First-principles data

## Al₂O₃ [Pbcn]
Boltzmann equation in r²SCAN results
relative coherence contribution to the lattice thermal conductivity at 300 K (BTE, r2SCAN): 4.00 %
highest-to-lowest directional ratio of lattice thermal conductivity κl at 300 K obtained by solving the BTE with r2SCAN force constants: 1.20
lattice thermal conductivity along the least conductive direction at 300 K (BTE, r2SCAN): 19.54 W/m·K
mean phonon Γ/ω at 300 K (r2SCAN BTE): 0.90 %
average κL at 300 K (BTE, r2SCAN): 20.88 W/m·K
direction-averaged κL (r2SCAN, 300 K, 20 nm grains): 9.05 W/m·K
experiment: Al2O3 (α, R-3c): thermal conductivity = 30 W/(m K) (298 K)

## Mg₄Sb₂N [I4/mmm], at the lattice parameters of Mg₄Bi₂N
TM results
density of electronic states g(E) within roughly 0.2 eV on either side of the Fermi level: 0.418 states/eV per atom

## hexagonal perovskite Ba₃TmRu₂O₉
r2SCAN results
shear modulus of elasticity: 62.2 GPa
Young's modulus: 162 GPa
Poisson's ratio: 0.30
mass per unit volume: 7.15 g/cm³
inverse volume compressibility: 135 GPa
Ranganathan–Ostoja-Starzewski anisotropy index: 0.16

## Cu₂ZnSiTe₃S [Cm]
HSE06 results
computed smallest direct gap: 1.26 eV

## BaNb2O6 [C2/m]
DD-PBE0+SOC results
computed bandgap: 5.82 eV
experiment: BaNb2O6 (C2221): band gap = 3.77 eV (powder, diffuse reflectance)

## LaCrCl₂F₄ [I4/mmm], under biaxial strain of -1% in the (001) plane
PBEsol results
a: 5.868 Å
c-axis length: 10.21 Å
mass per unit volume: 3.190 g/cm³
average nearest-neighbor distance: 2.042 Å
shortest center-to-vertex distance in the Cl coordination polyhedron: 2.318 Å
largest Cl–ligand distance in the first coordination shell: 2.318 Å

## ordered Ga₂.₅Al₀.₅NSb₂ [P3m1]
PET-MAD-S 1.6 (machine-learned potential) results
remark: without LO-TO splitting
highest optical phonon frequency at Γ: 633 1/cm

## TaFe₂Ru [F-43m]
r2SCAN results
mean net atomic charge of Ta from Bader analysis: 1.14 e
mean net atomic charge of Fe from Bader analysis: -0.01 e
mean net atomic charge of Ru from Bader analysis: -1.13 e

## Pd₂InCu₃ [P4/mmm]
PBEsol results
density of electronic states g(E) within roughly 0.2 eV on either side of the Fermi level: 0.321 states/eV per atom
elastic stiffness c11: 147.0 GPa
elastic stiffness c12: 156.2 GPa
elastic stiffness c13: 132.3 GPa
elastic stiffness c33: 220.1 GPa
elastic stiffness c44: 69.17 GPa

## IrPtCuAl₃ [Pmm2]
WC results
remark: doubtful: it includes the strain energy of another functional's geometry
ΔHf: -0.18 eV per atom

## AuSnSb [P3m1], under 6 GPa pressure
MS-PBEl results
computed bandgap: 0.00 eV

## Hf₃Au₂Zn₄ [C2/m]
r2SCAN results
Drude plasma energy ħΩ_p: 4.32 eV
Fermi velocity vF (rms): 4.34 ×10⁵ m/s
bulk resistivity × electron mean free path: 12.4 ×10⁻¹⁶ Ω m²
minimum plasma frequency: 3.36 eV
ħω_p (max): 5.58 eV
ρλ product along the best axis: 7.49 ×10⁻¹⁶ Ω m²

## Na₄VO₄(OH) [Pnma]
r2SCAN results
absolute value of eQV_zz/h at the hydrogen nucleus: 0.316 MHz
highest H NQR frequency: 0.237 MHz

## NaCa₄Ag₂Te₆ [P-3m1]
r2SCAN results
ΔHf: -1.28 eV per atom

## Y₅Ga₃ [C2/m]
r2SCAN results
d ln μ/d ln V of the magnetic moment μ: 4.30
inverse volume compressibility: 57.4 GPa

## Ba12SrO6(O2)7 [R-3]
r2SCAN results
total magnetic moment per atom: 0.00 μB per atom

## SrMg₆MnO₈ [P4/mmm]
r²SCAN+U results
total magnetic moment per atom: 0.00 μB per atom

## BiAl2S4 [P4/nnc], holes
r²SCAN + spin-orbit coupling results
largest ratio of power factor to scattering time at 300 K: 10 ×10¹⁰ W/(m K² s)
largest ratio of power factor to scattering time at 600 K: 15 ×10¹⁰ W/(m K² s)
largest ratio of power factor to scattering time at 900 K: 16 ×10¹⁰ W/(m K² s)

## ordered MnTe₁.₅Se₀.₅ [Pm]
r²SCAN+rVV10 results
shear modulus of elasticity: 15.2 GPa
Young's modulus: 40.2 GPa
Poisson's ratio: 0.32
mass per unit volume: 6.35 g/cm³
inverse volume compressibility: 34.1 GPa
Ranganathan–Ostoja-Starzewski anisotropy index: 2.2

## C15H12O2S [P-1]
r²SCAN+rVV10 results
shortest C–H bond length: 1.08 Å
first-neighbor distance r(C–C): 1.37 Å
shortest C–O bond length: 1.37 Å
shortest O–S bond length: 1.50 Å

## MnHC₂O₃ [P2₁/c]
r2SCAN results
electron effective mass along a: 1.3 m_e

## BaAg2CuF6 [P21/c]
r2SCAN results
energy above hull (E_hull): 81 meV/atom
cohesive energy Ec: 3.90 eV per atom
mass per unit volume: 5.65 g/cm³

## ZnSnF₆ [R-3]
r2SCAN results
V/N: 13.3 Å3/atom
experiment: volume = 13.55 Å³/atom (diffraction)

## NbRhGa [P-62m]
r2SCAN results
absorption cross section per unit volume of a small sphere in water from 400 to 700 nm: 10 μm²/μm³
absorption cross section per unit volume of a small sphere in water from 700 to 1350 nm: 3.0 μm²/μm³